YInAl2 [P4/mmm, no. 123] by r2SCAN => E_form -0.42 eV/atom
BaPd2P2 [P4/mmm, no. 123] by r2SCAN => mass per unit volume 6.53 g/cc, E_hull (compound itself excluded from the hull) -6 meV atom⁻¹, energy of cohesion 4.31 eV/atom, Fermi-level density of states 0.20 per eV per atom
parawollastonite (CaSiO3) [P21/c] by r2SCAN => average volume per atom 13.2 A^3/atom; vs observed: volume = 13.22 Å³/atom (diffraction)
double perovskite Cs2TlAgBr6 by RPBE => lattice constant a 11.625 angstrom; vs observed: a = 11.08 Å